DFT results

According to r²SCAN+rVV10, Ba3Ga2Se6 in C2/c, no. 15 (remark: without LO-TO splitting) has a top optical phonon of 272 cm⁻¹. According to r²SCAN, SbSO3F in P21/m, no. 11 (remark: without LO-TO splitting) has a top optical phonon of 977 cm⁻¹. At the r²SCAN level, Mg2ZnMoN4 in I-42m, no. 121 (remark: without LO-TO splitting) shows a top optical phonon of 866 cm⁻¹. According to GGA-PBEsol, cristobalite-like germanium diselenide in I-42d, no. 122 (remark: without LO-TO splitting) has a top optical phonon of 290 cm⁻¹. At the GGA-PBEsol level, FeGa in Pm-3m (remark: without LO-TO splitting) shows a top optical phonon of 266 cm⁻¹. According to r²SCAN, Ga2Se2S in Cc, no. 9 (remark: without LO-TO splitting) has a top optical phonon of 391 cm⁻¹. At the HSEsol level, MgCdS2 in P4/mmm (remark: without LO-TO splitting) shows a top optical phonon of 283 cm⁻¹. According to r²SCAN+U, Mg3FeO4 in P21/m, no. 11 (remark: without LO-TO splitting) has a top optical phonon of 670 cm⁻¹. According to SevenNet-l3i5 (machine-learned potential), Sr6SiGeO2 in Imm2, no. 44 (P = 2 GPa) (remark: without LO-TO splitting) has a top optical phonon of 293 cm⁻¹. At the r²SCAN level, BaS3 in Aea2 (remark: without LO-TO splitting) shows a top optical phonon of 477 cm⁻¹. At the SOGGA level, cubic perovskite lithium tantalate (remark: without LO-TO splitting) shows a top optical phonon of 616 cm⁻¹. At the SevenNet-l3i5 (machine-learned potential) level, Zr6InSi in Pm-3, no. 200 (remark: without LO-TO splitting) shows a top optical phonon of 235 cm⁻¹. According to rVV10, Ti3S2Te4 in P3m1, no. 156 (remark: without LO-TO splitting) has a top optical phonon of 314 cm⁻¹. According to r²SCAN, ZnZrIrNi in F-43m, no. 216 (remark: without LO-TO splitting) has a top optical phonon of 218 cm⁻¹. At the r²SCAN level, AgMnSnSe4 in Imma (remark: without LO-TO splitting) shows a top optical phonon of 233 cm⁻¹. According to LDA, WC-type molybdenum monocarbide (remark: without LO-TO splitting) has a top optical phonon of 626 cm⁻¹. According to AM05, lithium oxide in Fm-3m, no. 225 (remark: without LO-TO splitting) has a top optical phonon of 528 cm⁻¹. Experiment gives it a highest zone-centre phonon of 520 cm⁻¹ (antifluorite, powder, Raman spectroscopy). According to HSE, RbSrH2F in P4/mmm, no. 123 (with the lattice vectors of RbCaH2F) (remark: without LO-TO splitting) has a top optical phonon of 1388 cm⁻¹. According to PET-OMAD-S (machine-learned potential), PbSiS4 in I-4 (remark: without LO-TO splitting) has a top optical phonon of 523 cm⁻¹. At the Hartree-Fock level, MgHgZnSe3 in P3m1, no. 156 (-3% biaxial strain in (11-20), no Poisson relaxation) (remark: without LO-TO splitting) shows a top optical phonon of 323 cm⁻¹. According to r²SCAN+U, Mn5V4O12 in C2/c, no. 15 (remark: without LO-TO splitting) has a top optical phonon of 661 cm⁻¹. At the MACE-MPA-0 (machine-learned potential) level, Sn3Ge5 in Cm (+2% biaxial strain in the (001) plane) (remark: without LO-TO splitting) shows a top optical phonon of 218 cm⁻¹. At the rev-vdW-DF2 level, rhombohedral graphite (carbon) in R-3m, no. 166 (remark: without LO-TO splitting) shows a top optical phonon of 1551 cm⁻¹. Experimentally, C (diamond, Fd-3m) has a highest zone-centre phonon of 1332 cm⁻¹ (single crystal, Raman). According to r²SCAN, scheelite-type scandium vanadate in I41/a, no. 88 (remark: without LO-TO splitting) has a top optical phonon of 839 cm⁻¹. Experiment gives it a highest zone-centre phonon of 826.1 cm⁻¹ (powder, Raman).